Formula & Space group & System & measured & Theory & Remark & Result \\
\hline
trigonal copper(I) iodide & P-3m1 & - & - & r²SCAN+rVV10 & - & centroid of the Cu-projected phonon DOS 97 1/cm; centroid of the I-projected phonon DOS 94 1/cm \\
rutile (titanium dioxide) & - & - & volume = 10.39 Å³/atom (diffraction) & SCAN+rVV10 & - & mean atomic volume 10.4 Å^3/atom \\
rhombohedral Cd3GeCl8 & R-3m & - & - & HSE & - & calculated E_g (direct) 4.62 eV; calculated E_g (with SOC) 3.81 eV \\
tetragonal SrZnGa3 & I-4m2 & - & - & r²SCAN & - & formation energy per atom -0.46 eV per atom \\
Ce2N2Se & P-3m1 & - & - & PBEsol+SOC & without LO-TO splitting & ω_max(Γ) 459 1/cm \\
tetragonal ordered Cd0.5Zn0.5Te & I-42d & temp. 300 K & Cd0.5Zn0.5Te (alloy, F-43m): thermal conductivity = 2.473 W/(m K) (295 K, photopyroelectric diffusivity and effusivity) & r²SCAN+rVV10 & - & phonon thermal conductivity 5.3 W/m-K; κ_L (isotopically pure) 5.4 W/m-K; lattice thermal conductivity at a grain size of 100 nm 2.4 W/m-K; lattice heat diffusivity 4.1 mm²/s; C_V 1.29 MJ/(m³ K); heat-capacity-weighted mean anharmonic linewidth relative to frequency (%) 1.5 \\
RhCuTe4 & P2/m & - & - & GGA-PBEsol & - & lowest optical-branch frequency at the BZ center (negative for an imaginary mode) 66.92 1/cm \\
Ba3Cu2Al2F16 & P21 & - & - & r²SCAN & - & spontaneous polarization 10.7 μC/cm²; upper limit of the energy barrier to polarisation reversal 28.3 meV per atom; upper bound to the double-well depth of the polar distortion 28.3 meV per atom; upper limit on the intrinsic ferroelectric switching field E_sw 48.8 MV/cm; excess energy of the non-polar reference phase over the polar crystal 28.3 meV per atom \\